At the r2SCAN shifted to the HSE06 gap + SOC level, cubic LiTaOsSn in F-43m, cubic shows an α_dir(589 nm) of 29 per μm and a limiting efficiency of a 0.5-micrometre-thick solar cell based on the direct absorption spectrum of 13.2 %.
At the DFT-r2SCAN level, tetragonal LaTiPO in P4/nmm, tetragonal shows a reflectance at 450 nm of 26 %, a reflectance at 550 nm of 22 %, a reflectance at 633 nm of 19 % and a reflectance at 650 nm of 20 %.
According to r2SCAN+rVV10 with HSE06 band edges, interstitial Te in ZrOTe in P4/nmm has a (2+/+) level relative to the valence band maximum of 1.12 eV, a (2+/+) level's depth below the conduction band minimum of 0.17 eV, a (+/0) level relative to the valence band maximum of 1.25 eV and a (+/0) level's depth below the conduction band minimum of 0.04 eV.
At the r2SCAN+rVV10 level, monoclinic Ba2Sr3CaTe6 in C2/m, monoclinic shows a hole eff. mass (6° from bc-plane normal) of 0.65 mₑ, a m_h* along b of 0.68 mₑ and a hole effective mass at 6° from the c axis of 0.70 mₑ.
At the r2SCAN+rVV10 level, cinnabar (HgS) in P3221 shows a direction-averaged coefficient of linear thermal expansion (CLTE) at room temperature of 17.5 10⁻⁶/K, a mean Gruneisen coefficient γ(300 K) of 0.79, an isochoric temperature derivative of pressure at room temperature of 1.3 MPa/K, a relative volume increase due to zero-point motion of 0.19 % of volume, a V(300 K) of 24.20 A^3/atom and a density at room temperature of 7.98 g/cc. When it is measured, the linear thermal expansion coefficient is 18.8 10⁻⁶/K (cinnabar (α), along c, 293 to 473 K), the volume is 23.55 Å³/atom (diffraction) and the density is 8.1 g/cm³ (cinnabar).
According to DFT-r2SCAN, TlZrTaO6 in P42nm has an electric field gradient (EFG) V_zz at thallium nuclei of 11.8 ×10²¹ V/m², an asymmetry parameter of the electric field gradient at Tl of 0.46, an electric field gradient (EFG) V_zz at zirconium nuclei of 5.45 ×10²¹ V/m², an asymmetry parameter of the electric field gradient at Zr of 0.22, a modulus of the zirconium nuclear quadrupole coupling e²Qq/h of 23.2 MHz and a max. NQR freq. (Zr) of 6.89 MHz.
At the r2SCAN+rVV10 level, monoclinic BaSb2As in C2/m, monoclinic shows a ρλ product along the least favorable axis of 244 ×10⁻¹⁶ Ω m².
According to DFT-PBEsol, monoclinic AuIn in P21/m, monoclinic has a near-Fermi-level density of states (DOS, window half-width ≈ 0.4 eV) of 0.285 states/eV per atom.
According to HISS, a (110)-oriented surface of tetragonal Fe4Pt4Ni in I4/mmm, tetragonal (thickness t = 11.4 Å) (remark: doubtful: it includes the strain energy of another functional's geometry) has an E_surf of 1.43 J m⁻².
At the DFT-r2SCAN level, orthorhombic YFeNi4 in Cmmm, orthorhombic shows an unscreened intraband plasma energy of 4.26 eV, an unscreened plasma energy (minimum over polarisation directions) of 4.18 eV, a lowest-energy plasmon of 13.56 eV, a localized surface plasmon resonance quality factor −ε_1/ε_2 at 633 nm of 0.30, a solar absorptance α_s (opaque) of 36 % and a visible transmittance T_vis at a film thickness of 10 nm of 22 %.
According to r2SCAN+U shifted to the HSE06 gap, tetragonal Co2PaUO8 in I-4m2, tetragonal has a theoretical energy difference ΔE (absorption onset minus band gap) of 0.42 eV, a direct-transition absorption onset at α = 10 × 10⁴ cm⁻¹ of 3.16 eV, an α_dir(589 nm) of 0.00 per μm and a limiting efficiency of a 0.5-micrometre-thick solar cell based on the direct absorption spectrum of 9.4 %.
According to DFT-r2SCAN, a random substitutional alloy of (Mo0.25Ni0.75)2B in I4/mcm, tetragonal has a heat of mixing of 110.9 meV atom⁻¹, a mixing enthalpy interaction parameter of 0.887 eV per shared site, a ρ of 8.48 g/cc and a V/V_Vegard − 1 of 2.5 %.
At the HSE06 + SOC level, tetragonal YScN2 in P4/mmm, tetragonal shows an electrical conductivity per relaxation time σ/τ of the undoped material at 600 K of 0.00070 ×10¹⁸ per Ω m s and an electrical conductivity per relaxation time σ/τ of the undoped material at 900 K of 0.031 ×10¹⁸ per Ω m s.
According to DFT-r2SCAN, monoclinic AuO in C2/c, monoclinic (600 K) has a lattice thermal conductivity κ_L in the a direction of 8.0 W m⁻¹ K⁻¹, a lattice thermal conductivity κ_l in the b direction of 3.1 W m⁻¹ K⁻¹ and a c-axis phonon thermal conductivity k_ph of 9.0 W m⁻¹ K⁻¹.
At the r2SCAN+rVV10 level, FeTa2S4 in P-3m1 shows an atomic volume of 16.8 A^3/atom.
According to r2SCAN+rVV10 with HSE06 band edges, a fluorine substitutional on selenium in monoclinic BiSb3Se6 in P21/m, monoclinic (2e (0.76, 0.25, 0.24)) has a (+/-) level relative to the valence band maximum of 0.71 eV and a (+/-) level's depth below the conduction band minimum of 0.12 eV.